DFT results

r2SCAN predicts that orthorhombic ZrTi2Ru [Immm, #71] has a bulk modulus of 141 GPa.

Experimentally, C4H2N3O4Rb (P21/c) has a volume of 11.94 Å³/atom (298 K, diffraction). r2SCAN+rVV10 gives C4H2N3O4Rb [P21/c] a V/N of 11.2 Å^3/atom.

r2SCAN+rVV10 gives hexagonal Nb5N6(0001) grown on MgCu2-type HfMo2(111) a W_sep of 4.48 J/m2, a minimum distance across the interface d_min of 2.26 Å and a Φ(Nb5N6) − Φ(HfMo2) of 0.390 eV.

r2SCAN+rVV10 with HSE06 band edges gives the Sb vacancy in rhombohedral K3Au3Sb2 [R-3m, #166] a (0/+1) charge transition level above the VBM of 1.38 eV and a (0/+1) charge transition level below the CBM of 0.01 eV.

r2SCAN predicts that tetragonal HfTiMoRh [P4mm, #99] has a (ρλ)_max (worst transport axis) of 14.1 ×10⁻¹⁶ Ω m².

r2SCAN gives an O interstitial in a-LaAlO3 (mean over sites) (remark: the same calculation in HSE06 failed its lab check; a learned potential made the glass) a (0/+1) charge transition level above the VBM of 0.22 eV, a (-1/0) charge transition level above the VBM of 1.39 eV, a (-2/-1) charge transition level above the VBM of 0.81 eV and a (-2/0) charge transition level above the VBM of 1.10 eV.

r2SCAN gives tetragonal CaCuO2 [P4/mmm, #123] (-0.75% uniaxial strain along [110]) a DOS within ~0.2 eV of E_F of 0.171 states/eV per atom, an avg. Fermi velocity v_F of 6.859 10⁵ m/s, a strain energy of 0.686 meV atom⁻¹ and a σ_uniaxial (tensile > 0) of -2.537 GPa.

r2SCAN gives orthorhombic LaAu6In [Pmm2, #25] a principal EFG component V_zz at the La site of 2.56 ×10²¹ V/m², a La quadrupolar coupling constant C_Q (absolute value) of 12.7 MHz, a highest NQR transition frequency for La of 2.71 MHz, a principal EFG component V_zz at the In site of -11.6 ×10²¹ V/m² and an asymmetry parameter of the electric field gradient at In of 0.39.

r2SCAN+D3(BJ)-ATM gives tetragonal Na2MgSnSe4 [I-4, #82] a total (electronic + ionic) dielectric constant of 7.8.

r2SCAN shifted to the HSE06 gap+SOC predicts that Fr2H2Po [C2/c] has a calculated absorption onset relative to the band gap of 0.32 eV, a threshold energy for direct absorption of 10 per micrometer of 2.70 eV, a direct optical absorption coefficient α at λ = 589 nm of 0.00 per μm and an ideal PCE at 0.5 μm absorber thickness (direct transitions only) of 10.4 %.

r2SCAN gives an orthorhombic Ba2CaF6(001) slab [Immm, #71] (terminated by a half layer of CaF2 over 2 F, from the bulk band edges) a surface electron affinity χ of 0.20 eV.

r2SCAN gives hexagonal Hf4InGeC2 [P-6m2, #187] an imaginary part of the dielectric constant due to interband transitions at 3 eV of 12 and an imaginary part of the dielectric constant due to interband transitions at 5 eV of 9.0.

r2SCAN gives GeIrO3 [P-3m1] a V/N of 12.0 Å^3/atom.

r2SCAN gives monoclinic Cu2Ag2Zn3 [C2/m, #12] a mean net atomic charge of Cu from Bader analysis of -0.07 e, a mean net atomic charge of Ag from Bader analysis of -0.27 e and a mean net atomic charge of Zn from Bader analysis of 0.23 e.

r2SCAN+rVV10 gives R-3m YOF(01-12) on P63/mmc Ti(0001) (remark: this method missed its lab check) a total (electronic + ionic) out-of-plane dielectric constant of the film of 12.1.

r2SCAN+rVV10 shifted to the HSE06 gap predicts that C12H10O4S2 [P-1] has a refractive index n at 27° from [100] (λ = 589 nm) of 1.59, a refractive index at 589 nm for light polarized at 31° to b of 2.02 and a refractive index at 29° from [001] at a wavelength of 589 nm of 2.69.

r2SCAN+U gives LiNiSbO4 [Imma] a MFP above which phonons contribute half of κ_L at 300 K from the Boltzmann transport equation with r²SCAN+U of 67.8 nm and a four-phonon scattering fraction for heat-carrying modes at 300 K from the Boltzmann transport equation with r2SCAN+U of 3.1 %.

HSE06+SOC predicts that electrons as charge carriers in tetragonal Ba3TiS5 [I4/mcm, #140] has a S at carrier concentration 1e+18 cm⁻³ and T = 600 K of -680 uV/K, a S at carrier concentration 1e+19 cm⁻³ and T = 600 K of -482 uV/K, a S at carrier concentration 1e+20 cm⁻³ and T = 600 K of -287 uV/K and a S at carrier concentration 1e+21 cm⁻³ and T = 600 K of -98 uV/K.

r2SCAN+rVV10 with HSE06 band edges predicts that substitutional Ni on the Sc site in orthorhombic ScAsS3 [Pnma, #62] (in the growth that favours it most) has a defect formation energy at the valence band maximum (q = +1) of 0.23 eV, a defect formation energy at the valence band maximum (q = 0) of 0.87 eV, a defect formation energy at the valence band maximum (q = -1) of 1.87 eV, a defect formation energy at the valence band maximum (q = -2) of 3.93 eV and a defect formation energy at the valence band maximum (q = -3) of 5.88 eV.

r2SCAN gives orthorhombic Sc3MgAl [Cmcm, #63] a heat of formation of -0.23 eV per atom.

PBEsol predicts that monoclinic Ba3Mg2CdO6 [C2, #5] (remark: doubtful) has a hole eff. mass (directional harmonic avg.) of 4.435 m0.

r2SCAN with HSE06 band edges predicts that the Ta vacancy in M-LiTa3O8 (site 8f at 0.24 0.09 0.75) has a (+2/+3) charge transition level above the VBM of 0.86 eV, a (+2/+3) charge transition level below the CBM of 4.08 eV, a (-1/0) charge transition level above the VBM of 2.04 eV, a (-1/0) charge transition level below the CBM of 2.91 eV, a (-2/-1) charge transition level above the VBM of 2.25 eV and a (-2/-1) charge transition level below the CBM of 2.69 eV.

r2SCAN+rVV10 predicts that hexagonal Ti(10-10) grown on monoclinic CaGa4O7(100) has a minimum distance across the interface d_min of 1.95 Å and an interface dipole of -0.221 eV.

DD-RSH-CAM gives a H interstitial in triclinic Au3ScO6 [P-1, #2] (remark: further charges may be stable) a (0/+1) charge transition level above the VBM of 2.20 eV and a (0/+1) charge transition level below the CBM of 1.16 eV.

r2SCAN+rVV10 predicts that cubic Rb2LiErCl6 [Fm-3m, #225] has a nearest-neighbour Li–Cl distance of 2.52 Å, a nearest-neighbour Er–Cl distance of 2.58 Å and a nearest-neighbour Rb–Cl distance of 3.61 Å.

rev-vdW-DF2 gives rhombohedral ordered Ta0.2Nb0.8C [R-3m, #166] (at 6 GPa) a DOS within ~0.2 eV of E_F of 0.375 states/eV per atom.

r2SCAN+rVV10 with HSE06 band edges predicts that tetragonal CdAs2(110) on trigonal SiO2(10-10) has a VBO (CdAs2 − SiO2) of 3.44 eV and a CBO (CdAs2 − SiO2) of -3.52 eV.

r2SCAN gives Sc2Mn12GaGe11 [P-6m2] a Sc 3d PDOS at E_F (states/eV/Sc atom) of 0.37, a Mn 3d PDOS at E_F (states/eV/Mn atom) of 0.44, a Ga 4s PDOS at E_F (states/eV/Ga atom) of 0.007, a Ga 4p PDOS at E_F (states/eV/Ga atom) of 0.16, a Ge 4s PDOS at E_F (states/eV/Ge atom) of 0.010 and a Ge 4p PDOS at E_F (states/eV/Ge atom) of 0.12.

r2SCAN+rVV10 gives a rhombohedral Ra4CoO6(11-20) slab [R-3c, #167] (no spin) a surface energy σ of 0.78 J/m2.

r2SCAN+SOC gives electrons as charge carriers in orthorhombic Al5Sb3Te3 [Pmm2, #25] a S at carrier concentration 1e+18 cm⁻³ and T = 900 K of -682 uV/K, a S at carrier concentration 1e+19 cm⁻³ and T = 900 K of -494 uV/K, a S at carrier concentration 1e+20 cm⁻³ and T = 900 K of -300 uV/K and a S at carrier concentration 1e+21 cm⁻³ and T = 900 K of -132 uV/K.

r2SCAN+D3(BJ) gives monoclinic LuBrI2 [P21/m, #11] (-0.75% biaxial strain in the (010) plane) (remark: without LO-TO splitting) a maximum zone-center phonon frequency (no LO-TO splitting) of 164 cm^-1.

r2SCAN predicts that ZnPt12O16 [Fm-3] has a nearest-neighbour Pt–O distance of 1.98 Å and a nearest-neighbour Zn–O distance of 2.27 Å.